DFT results

We ran DFT-HSE06 on SrFe₂As₂ (Sr-122) (space group I4/mmm, tetragonal) and found that its Fe spin moment is 3.24 μB. In the lab, it shows an ordered moment of 1.01 μB (for Fe, in the slightly orthorhombic phase below 205 K, at 1.5 K, by neutron diffraction, on a powder).

We ran r2SCAN+rVV10 on HoFeO3 (space group Pnma) (remark: 4f moments left out) and found that its Fe spin moment is 3.79 μB. In experiments on HoFeO3 (Pnma), the ordered moment is 4.6 μB (for Fe, neutron diffraction).

When calcite-type iron borate is calculated with optB86b-vdW, the Fe spin moment is 3.68 μB. As measured, FeBO3 (R-3c) has an ordered moment of 4.7 μB (for Fe, 77 K).

When K₂FeGe₃Se₈ (space group P2₁, monoclinic) is calculated with DFT-HSE06, the Fe spin moment is 3.50 μB.